Computed values

formula, symmetry, system, functional, remark, result, experimental value
Ir3Si, I4/mcm, "(110) surface, ending in half a plane of Ir over Ir", DFT (r2SCAN), -, outward relaxation of surface Ir atoms relative to the slab center -0.33 Å, -
In₂ZnZr, "P4/mmm, #123", -, DFT (r2SCAN), -, Zr 4d projected DOS at the Fermi level (states/eV per Zr atom) 0.59; Zn 3d projected DOS at the Fermi level (states/eV per Zn atom) 0.007; In 5s projected DOS at the Fermi level (states/eV per In atom) 0.017; In 5p projected DOS at the Fermi level (states/eV per In atom) 0.13, -
GaRhFeTa, "F4̄3m, #216", -, DFT (r2SCAN), -, maximum sphere-projected spin moment 1.98 Bohr magnetons, -
OsLa₂NaO₆(001) surface, "P2₁/c, #14", "top layer a half layer of La, then O, from the bulk band edges", hybrid DFT (HSE06), -, CBM depth below vacuum 0.92 eV, -
LiZn(CO₃)(OH), "Pmn2₁, #31", "vacancy on the O sublattice (V_O), Wyckoff site 2a, (x, y, z) = (0, 0.53, 0.94), atomic chemical potentials minimizing the defect formation energy", r2SCAN with HSE06 band edges, further charges may be stable, energy of defect formation with the Fermi level at the gap centre 1.96 eV, -
a-Ge₃₅S₄₀Sb₂₅, -, -, r2SCAN+rVV10, a learned potential made the glass, harmonic specific heat at 500 K 0.353 J/g·K; harmonic specific heat at 600 K 0.356 J/g·K, -
ScRhCuSi2, I-4m2, -, DFT (r2SCAN), -, Sc 3d projected DOS at the Fermi level (states/eV per Sc atom) 0.91; Rh 4d projected DOS at the Fermi level (states/eV per Rh atom) 0.82; Cu 3d projected DOS at the Fermi level (states/eV per Cu atom) 0.24; Si 3p projected DOS at the Fermi level (states/eV per Si atom) 0.36, -
Nb₂SrO₆, "Pnma, #62", -, r2SCANh, -, calculated E_g^dir 4.29 eV; bandgap calculated with spin–orbit coupling (SOC) 4.28 eV; mass per unit volume 5.20 g/cm^3; signed distance to the hull of all other phases (positive above) -31 meV per atom, "Nb2SrO6 (P21/c): band gap 4.18 eV (powder, UV-vis diffuse reflectance absorption edge); Nb2SrO6 (monoclinic, P21/c): density 5.11 g/cm³ (298 K)"
Ga₂O₃, "Ia3̄, #206", -, hybrid DFT (HSE06), -, calculated energy band gap 4.32 eV, Ga2O3 (C2/m): band gap 4.9 eV (bulk)
ullmannite-type IrSbSe, P213, "Ir vacancy, in the growth that favours it most", r2SCAN with HSE06 band edges, further charges may be stable, energy of defect formation with the Fermi level at the gap centre 2.36 eV, -
InTeS, "Cmcm, #63", "Sb-for-Te substitution (Sb_Te), substitution level 1/12", DFT (r2SCAN), -, substitution energy 0.25 eV, -
AlIn₃P₂Sb₂, "Amm2, #38", -2% [100] uniaxial strain, DFT (r2SCAN), -, calculated energy band gap 0.33 eV, -